{"compound": "Sc2In3AlN6", "space_group": "Cmmm", "method": "r²SCAN", "V/N [Å³ per atom]": 12}
{"compound": "Cu2Se3", "space_group": "Fdd2", "method": "r2SCAN+rVV10", "V/N [Å³ per atom]": 20}
{"compound": "CoAsS", "space_group": "P213", "method": "r²SCAN", "V/N [Å³ per atom]": 14, "observed": "CoAsS (Pca21): volume 14.49 Å³/atom (diffraction)"}
{"compound": "Ga2Ni3Y", "space_group": "No. 191", "method": "r²SCAN", "V/N [Å³ per atom]": 15}
{"compound": "TiU2C2", "space_group": "No. 12", "method": "r²SCAN", "V/N [Å³ per atom]": 14}
{"compound": "Ce2Li2As2O", "space_group": "No. 139", "method": "r²SCAN", "V/N [Å³ per atom]": 20}
{"compound": "Sn3GeW4O16", "space_group": "R3", "method": "r2SCANh", "V/N [Å³ per atom]": 17}
{"compound": "Ir4WMg3", "space_group": "No. 123", "method": "r²SCAN", "V/N [Å³ per atom]": 15}